tetragonal Ga$_2$O$_3$Ta (P4/nmm, #129)
functional: r2SCAN
V/N: 17.0 Å³/atom

tetragonal PbSiSn$_2$ (I$\bar{4}$2d, #122), -2% uniaxial strain along [110]
functional: MACE-MPA-0 (machine-learned potential)
V/N: 32.6 Å³/atom

Y4AgAu3Te2 (Imm2)
functional: MACE-MPA-0 (machine-learned potential)
V/N: 27.0 Å³/atom

CuIn2GaO5 (P-6m2)
functional: r2SCAN
V/N: 12.5 Å³/atom

K3Nb2BiO9 (P-3m1)
functional: optB88-vdW
V/N: 13.7 Å³/atom

rhombohedral barium titanium oxide
functional: PBEsol
V/N: 12.7 Å³/atom
experimental value: volume 12.84 Å³/atom (diffraction)

orthorhombic KO$_{12}$P$_3$Zn$_4$ (Pccn, #56)
functional: r2SCAN
V/N: 13.6 Å³/atom
experimental value: volume 13.64 Å³/atom (diffraction)

tetragonal copper(I) perrhenate (I4$_1$/a, #88)
functional: r²SCAN+U+rVV10
V/N: 12.9 Å³/atom